Calculated properties

r²SCAN gives orthorhombic Ba3WN4 in Pnma, #62 an energy above the ground-state hull of 28 meV per atom, a cohesive energy per atom of 5.27 eV/atom, a ρ_calc of 6.81 g/cm3 and a ΔEf with SOC of -1.105 eV/atom. GGA-PBEsol gives a slab model of the (100) surface of ZrMnPt2 (around 8 angstroms thick, outermost manganese swapped out for iron) a density of states within about 0.2 eV of the Fermi energy of 0.905 states/eV per atom, a spin polarization near the Fermi level of -29.01 % and a maximum local spin moment of 3.423 μB. Experiment gives CaZrO3 (Pm-3m) a volume of 12.99 Å³/atom (diffraction). SevenNet-0 (machine-learned potential) predicts that rhombohedral calcium zirconium oxide (CaZrO3) in R-3, #148 has a volume of 14.1 Å^3/atom. r²SCAN predicts that tetragonal Ni3Pt4Al in I4/mmm, #139 has a magnetic moment per atom of 0.41 Bohr magnetons per atom. r2SCAN+rVV10 gives C12H15ClN2OS in P-1 a formation enthalpy of -0.12 eV/atom. r2SCAN+rVV10 predicts that the hexagonal Ti(10-10)/tetragonal PdS(001) interface has a shortest interatomic distance across the interface of 2.29 Å and an interface dipole of -1.19 eV. r²SCAN predicts that tetragonal Nb6MoNi in I4/mmm, #139 has a formation enthalpy of -0.02 eV/atom. r2SCAN+rVV10 gives P-31c Ti6O(10-10) on P63mc GaN(10-10) a shortest interatomic distance across the interface of 1.93 Å and an interface dipole of -0.59 eV. WC predicts that trigonal Ga2Al2N3Sb in P3m1, #156 (at p = 5 GPa) has a density of states within about 0.2 eV of the Fermi energy of 0.150 states/eV per atom. r²SCAN gives SrCrTeO6 in P-31c a F_vib(50 K) of 71 meV per atom, a F_vib(100 K) of 70 meV per atom, a F_vib(200 K) of 61 meV per atom, a F_vib(298 K) of 45 meV per atom, a F_vib(600 K) of -39 meV per atom and a F_vib(1000 K) of -204 meV per atom. r²SCAN gives orthorhombic La2Rh3Ga9 in Cmcm, #63 a net transport spin polarization along the majority-spin direction of 0.00 %, an ωp,min over all directions of 2.27 eV, a free-carrier plasma frequency along the direction where it is highest of 3.27 eV, a resistivity–mean free path product of 25.5 10⁻¹⁶ Ω m², a product of bulk resistivity and mean free path along the most favourable axis of 20.8 10⁻¹⁶ Ω m² and a ρ0λ along the worst transport axis of 40.4 10⁻¹⁶ Ω m². r²SCAN predicts that an OsRu gate on amorphous Al2O3 (remark: a learned potential made the glass) has a vacuum WF of the gate electrode with the dielectric removed of 4.604 eV and an unrelaxed work of adhesion of 1.722 J/m^2. r2SCAN+rVV10 gives Fd-3m C(110) on P-1 In4Sn3O12(001) a shortest interatomic distance across the interface of 1.38 Å. GGA-PBEsol gives orthorhombic CaHg2Cd2S5 in Imm2, #44 a lowest zone-center optical phonon frequency (negative if imaginary) of 20.91 cm^-1. r²SCAN gives cubic Zr7Sn in Fm-3m, #225 a reflectivity at 450 nm of 54 %, a reflectivity at 550 nm of 52 %, a reflectivity at 633 nm of 53 % and a reflectivity at 650 nm of 54 %. r2SCAN+rVV10 predicts that orthorhombic CsDyZnTe3 in Cmcm, #63 has a B/G of 1.55, a longitudinal wave velocity of 2.73 km s⁻¹, a transverse acoustic velocity of 1.61 km s⁻¹, a Debye velocity of 1.78 km s⁻¹, a Debye temperature θD of 161 K and a minimum lattice thermal conductivity of 0.31 W/m-K. r2SCAN+rVV10 gives monoclinic C19H13BrO2 in P21, #4 a Br 4p orbital occupancy per atom of 5.1 and a centroid of the occupied Br 4p PDOS (E_VBM = 0) of -2.33 eV. r²SCAN gives pucherite (bismuth orthovanadate) a dNN(V–O) of 1.67 Å and a dNN(Bi–O) of 2.34 Å. HSE gives trigonal KGaBiH in P3m1, #156 a calculated smallest direct gap of 0.45 eV and a calculated band gap with SOC of 0.00 eV. r²SCAN gives Ir as a dilute alloying solute in tetragonal YNi4As2 in P42/mnm, #136 (remark: it replaces Ni; with a chemical potential of 0.0 eV for the replaced atom) a solution energy E_sol (elemental solute reference) of 0.17 eV. r²SCAN predicts that monoclinic In5Al2GaN8 in Cm, #8 has a ρ_calc of 6.179 g/cm3, an avg. NN distance rNN of 1.998 Å, a cell length a of 22.15 Å, a lattice parameter b of 3.361 Å, a c-axis length of 5.871 Å and a conventional-cell β of 95.19 degrees. r2SCAN+rVV10 gives the (110) chalcopyrite CdSiSb2 surface a surface IP of 4.93 eV. r2SCAN+rVV10 gives triclinic C14H12O5 in P-1, #2 a B0 of 13 GPa. MACE-MPA-0 (machine-learned potential) predicts that LaAlO in P4/nmm has a volume of 22.2 Å^3/atom.